With MS1, we obtain for Ga7P3Bi2Sb2 [R3m] a calculated energy gap of 0.00 eV.

In experiments on Ca2SnS4 (orthorhombic), the band gap is 2.32 eV. Calculations on Ca<sub>2</sub>SnS<sub>4</sub> [Cmmm] with r2SCAN+rVV10 yield a calculated energy gap of 1.44 eV.

With hybrid DFT (HSE06), we obtain for Mn<sub>4</sub>O<sub>7</sub>F [P2<sub>1</sub>] a calculated energy gap of 0.26 eV.

Calculations on ScCrS3 [P6322] with hybrid DFT (HSE06) yield a calculated energy gap of 1.97 eV.

With DFT (PBEsol), we obtain for Heusler TiCo<sub>2</sub>Sn [Fm-3m] (-1.5% biaxial strain in the (110) plane) a calculated energy gap of 0.00 eV.

Calculations on Er<sub>3</sub>OS<sub>2</sub>F<sub>3</sub> [Cc] with DFT (r2SCAN) (remark: 4f levels left out) yield a calculated energy gap of 2.19 eV.

Calculations on NaReN<sub>2</sub> [R3m] with DFT (r2SCAN) yield a calculated energy gap of 0.34 eV.

Calculations on CaAg<sub>2</sub>P [Cm] with DFT (PBEsol) yield a calculated energy gap of 0.00 eV.

With hybrid DFT (HSE06), we obtain for Al<sub>4</sub>N<sub>3</sub>P [Cm] a calculated energy gap of 1.20 eV.

Calculations on HgInSbTe [P3m1] with hybrid DFT (HSE06) (remark: without spin-orbit coupling) yield a calculated energy gap of 0.10 eV.

Calculations on BaMgGe [P213] with hybrid DFT (HSE06) yield a calculated energy gap of 0.82 eV.

Calculations on C<sub>2</sub>H<sub>4</sub>K<sub>2</sub>N<sub>8</sub>O<sub>2</sub> [P2<sub>1</sub>/c] with hybrid DFT (HSE06) yield a calculated energy gap of 5.46 eV.

With rev-vdW-DF2, we obtain for Zn<sub>4</sub>S<sub>2</sub>SeTe [P3m1] (+2% uniaxial strain along [0001]) (remark: doubtful: the gap is so narrow that the bands may be crossed or inverted) a calculated energy gap of 0.03 eV.

With DFT (r2SCAN), we obtain for La3Zn4Sn4 [C2/m] a calculated energy gap of 0.00 eV.

Measurements on BaNb2O6 (C2221) find a band gap of 3.77 eV (powder, diffuse reflectance). Calculations on BaNb<sub>2</sub>O<sub>6</sub> (barium metaniobate) [Pmma] with GW (G0W0 from r2SCAN) yield a calculated energy gap of 3.42 eV.

With hybrid DFT (HSE06), we obtain for Pd<sub>2</sub>GaAlOs<sub>4</sub>As<sub>4</sub>Te<sub>6</sub> [P-1] a calculated energy gap of 0.74 eV.

Calculations on Cs2KAuO2 [P42/mnm] with hybrid DFT (HSE06) yield a calculated energy gap of 2.71 eV.

When S (orthorhombic, Fddd) at ambient pressure is measured, the band gap is 2.6 eV. Calculations on S (elemental sulfur) [C2/m] (at 2 GPa) with HSE06+D3(BJ) yield a calculated energy gap of 0.84 eV.

With BEEF-vdW, we obtain for ZrHfGe<sub>2</sub>Sb<sub>2</sub> [P4mm] (on the lattice of ZrNbGe2Sb2) a calculated energy gap of 0.00 eV.

Calculations on Sc<sub>2</sub>Sn<sub>2</sub>O<sub>7</sub> [P2<sub>1</sub>/c] with G0W0 with spin-orbit coupling yield a calculated energy gap of 4.80 eV.

With hybrid DFT (HSE06), we obtain for Bi4MgTe7 [P-3m1] a calculated energy gap of 0.99 eV.

Calculations on Mg<sub>2</sub>InSbO<sub>6</sub> [R3] with LAK yield a calculated energy gap of 3.22 eV.

With r2SCAN+rVV10, we obtain for C<sub>4</sub>H<sub>10</sub>N<sub>4</sub>S<sub>2</sub> [P2<sub>1</sub>/c] a calculated energy gap of 4.87 eV.

Calculations on NaGe<sub>30</sub>MoTe<sub>8</sub>Se<sub>24</sub> [R3m] with hybrid DFT (HSE06) yield a calculated energy gap of 0.29 eV.